Laboratory data

| compound | unit cell volume, measured |
|---|---|
| MnH16C6N2Cl4 (P21/m, 58 atoms per cell, 296 K, diffraction) | 615.6 Å³, or 10.61 Å³ per atom |
| C7H9BrCuN (C2/c, Z = 8, 298 K, diffraction) | 1681 Å³, or 11.06 Å³ per atom |
| K2Ga3 (I4/mmm, Z = 4, X-ray diffraction) | 558.2 Å³, or 27.91 Å³ per atom |
| CsErZnTe3 (Cmcm, 24 atoms per cell, 153 K, diffraction) | 840.2 Å³, or 35.01 Å³ per atom |